First-principles data

| Crystal | Space group | Method | Result |
|---|---|---|---|
| B6 Ba3 Ca2 N12 Na2 Sr3 | R-3m, rhombohedral | PBEsol ΔSCF, scaled to measurement | estimated energy of Ce³⁺'s lowest 4f-5d absorption 2.22 eV |
| Al2 As1 Ga2 In2 N3 P2 | P1, triclinic | PET-OMat-S (machine-learned potential) | volume 17.5 Å³/atom |